DFT results

rhombohedral copper ruthenium chloride Cu2RuCl6 (R-3) by r²SCAN+rVV10 → magnitude of C_Q(Ru) 54.5 MHz, max. NQR freq. (Ru) 16.3 MHz, V_zz(Cl) 13.8 ×10²¹ V/m², EFG asymmetry parameter η at the Cl site 0.71, magnitude of C_Q(Cl) 27.2 MHz, max. NQR freq. (Cl) 14.7 MHz
ZrTi2Al4 (I4/mmm) by DFT-r2SCAN → magnitude of C_Q(Ti) 18.4 MHz, max. NQR freq. (Ti) 3.93 MHz, V_zz(Al) -2.34 ×10²¹ V/m², EFG asymmetry parameter η at the Al site 0.14, magnitude of C_Q(Al) 8.31 MHz, max. NQR freq. (Al) 2.48 MHz
BaSr7MnTi7O24 (R3m) by r²SCAN+U → magnitude of C_Q(Mn) 0.806 MHz, max. NQR freq. (Mn) 0.242 MHz
tetragonal calcium cobalt nitride CaCoN (P4/mmm) by DFT-r2SCAN → magnitude of C_Q(Co) 5.96 MHz, max. NQR freq. (Co) 1.28 MHz, V_zz(N) -2.49 ×10²¹ V/m², EFG asymmetry parameter η at the N site 0.00, magnitude of C_Q(N) 1.23 MHz, max. NQR freq. (N) 0.923 MHz
C9H11NO3S (P21/m) by r²SCAN+rVV10 → magnitude of C_Q(S) 32.0 MHz, max. NQR freq. (S) 18.4 MHz
orthorhombic intermetallic HfTaGa (Ima2) by DFT-r2SCAN → magnitude of C_Q(Ta) 774 MHz, max. NQR freq. (Ta) 159 MHz, V_zz(Ga) 6.57 ×10²¹ V/m², EFG asymmetry parameter η at the Ga site 0.03, magnitude of C_Q(Ga) 27.2 MHz, max. NQR freq. (Ga) 13.6 MHz
TiO2-II (Pbcn) by DFT-r2SCAN → magnitude of C_Q(O) 1.83 MHz, max. NQR freq. (O) 0.521 MHz
orthorhombic scandium molybdenum germanide ScMoGe (Pnma) by DFT-r2SCAN → magnitude of C_Q(Mo) 2.73 MHz, max. NQR freq. (Mo) 0.746 MHz, V_zz(Ge) -4.39 ×10²¹ V/m², EFG asymmetry parameter η at the Ge site 0.15, magnitude of C_Q(Ge) 20.8 MHz, max. NQR freq. (Ge) 3.46 MHz
orthorhombic lithium europium titanium oxide LiEuTiO4 (Pbcm) by DFT-r2SCAN → magnitude of C_Q(Ti) 11.1 MHz, max. NQR freq. (Ti) 2.28 MHz
Mn2Pd8As (P4/mmm) by DFT-r2SCAN → magnitude of C_Q(As) 16.5 MHz, max. NQR freq. (As) 8.26 MHz
orthorhombic intermetallic Au2PdAl (Cmcm) by DFT-r2SCAN → magnitude of C_Q(Al) 5.65 MHz, max. NQR freq. (Al) 1.69 MHz
ZrTi2Bi (Cmcm) by DFT-r2SCAN → magnitude of C_Q(Bi) 62.7 MHz, max. NQR freq. (Bi) 10.4 MHz
powellite (calcium molybdenum oxide) by DFT-r2SCAN → magnitude of C_Q(Mo) 3.47 MHz, max. NQR freq. (Mo) 1.04 MHz, V_zz(O) 2.75 ×10²¹ V/m², EFG asymmetry parameter η at the O site 0.44, magnitude of C_Q(O) 1.70 MHz, max. NQR freq. (O) 0.493 MHz [measured: quadrupole coupling 2.94 MHz (for Mo, for ⁹⁵Mo)]
Cs2RuCl6 (Fm-3m) by r²SCAN+rVV10 → magnitude of C_Q(Ru) 236 MHz, max. NQR freq. (Ru) 70.6 MHz, V_zz(Cl) 17.9 ×10²¹ V/m², EFG asymmetry parameter η at the Cl site 0.30, magnitude of C_Q(Cl) 35.4 MHz, max. NQR freq. (Cl) 18.0 MHz
Sr2LaCu2GaO7 (Ima2) by DFT-r2SCAN → magnitude of C_Q(La) 60.3 MHz, max. NQR freq. (La) 12.9 MHz, V_zz(Cu) -8.55 ×10²¹ V/m², EFG asymmetry parameter η at the Cu site 0.04, magnitude of C_Q(Cu) 45.5 MHz, max. NQR freq. (Cu) 22.8 MHz
TaNbSe4 (C2/m) by r²SCAN+rVV10 → magnitude of C_Q(Nb) 58.3 MHz, max. NQR freq. (Nb) 9.72 MHz
tetragonal strontium magnesium zinc germanide Sr2MgZn4Ge3 (P-4m2) by DFT-r2SCAN → magnitude of C_Q(Mg) 8.87 MHz, max. NQR freq. (Mg) 2.66 MHz
NASICON-type Hf2Na4Ge3O12 by DFT-r2SCAN → magnitude of C_Q(Ge) 11.9 MHz, max. NQR freq. (Ge) 1.92 MHz
monoclinic intermetallic La8RuIrPd2 (P2/m) by DFT-r2SCAN → magnitude of C_Q(Pd) 270 MHz, max. NQR freq. (Pd) 77.4 MHz
tetragonal intermetallic HfNbCu (P4/nmm) by DFT-r2SCAN → magnitude of C_Q(Nb) 39.1 MHz, max. NQR freq. (Nb) 6.52 MHz, V_zz(Cu) -0.37 ×10²¹ V/m², EFG asymmetry parameter η at the Cu site 0.00, magnitude of C_Q(Cu) 1.95 MHz, max. NQR freq. (Cu) 0.975 MHz
rhombohedral bismuth copper indium selenide BiCuIn4Se8 (R3m) by r²SCAN+rVV10 → magnitude of C_Q(Cu) 5.20 MHz, max. NQR freq. (Cu) 2.60 MHz
triclinic InNaGe2Cl8 (P-1) by r²SCAN+rVV10 → magnitude of C_Q(In) 196 MHz, max. NQR freq. (In) 32.4 MHz, V_zz(Ge) -11.6 ×10²¹ V/m², EFG asymmetry parameter η at the Ge site 0.21, magnitude of C_Q(Ge) 55.2 MHz, max. NQR freq. (Ge) 9.16 MHz
monoclinic lanthanum palladium silicide La2Pd2Si (C2/c) by DFT-r2SCAN → magnitude of C_Q(Pd) 354 MHz, max. NQR freq. (Pd) 106 MHz, V_zz(Si) 1.72 ×10²¹ V/m², EFG asymmetry parameter η at the Si site 0.08
hexagonal Zr4BiN2S (P-6m2) by DFT-r2SCAN → magnitude of C_Q(N) 0.050 MHz, max. NQR freq. (N) 0.037 MHz, V_zz(S) 2.55 ×10²¹ V/m², EFG asymmetry parameter η at the S site 0.00, magnitude of C_Q(S) 4.29 MHz, max. NQR freq. (S) 2.14 MHz
orthorhombic SrGe (strontium monogermanide) (Pnma) by DFT-r2SCAN → magnitude of C_Q(Ge) 58.7 MHz, max. NQR freq. (Ge) 9.46 MHz
rhombohedral nickel palladium antimonide NiPd3Sb12 (R-3) by r²SCAN+rVV10 → magnitude of C_Q(Pd) 16.1 MHz, max. NQR freq. (Pd) 4.57 MHz
monoclinic sodium lead thorium telluride Na2Pb3ThTe6 (C2/m) by r²SCAN+rVV10 → magnitude of C_Q(Th) 445 MHz, max. NQR freq. (Th) 128 MHz
tetragonal AgLi2AsO4 (I-42m) by DFT-r2SCAN → magnitude of C_Q(O) 7.39 MHz, max. NQR freq. (O) 2.21 MHz
Eu(OH)At (Pnma) by DFT-r2SCAN → magnitude of C_Q(O) 7.81 MHz, max. NQR freq. (O) 2.34 MHz, V_zz(H) 4.40 ×10²¹ V/m², EFG asymmetry parameter η at the H site 0.01, magnitude of C_Q(H) 0.304 MHz, max. NQR freq. (H) 0.229 MHz
monoclinic Ag2Tl2Se3S (C2) by r²SCAN+rVV10 → magnitude of C_Q(S) 14.0 MHz, max. NQR freq. (S) 7.58 MHz
C5H8BrCuF2NO2 (P21/m) by r²SCAN+rVV10 → magnitude of C_Q(Cu) 113 MHz, max. NQR freq. (Cu) 59.1 MHz, V_zz(O) -12.8 ×10²¹ V/m², EFG asymmetry parameter η at the O site 0.74, magnitude of C_Q(O) 7.90 MHz, max. NQR freq. (O) 2.18 MHz
monoclinic C8H7Br2NO (P21/c) by r²SCAN+rVV10 → magnitude of C_Q(N) 3.40 MHz, max. NQR freq. (N) 2.94 MHz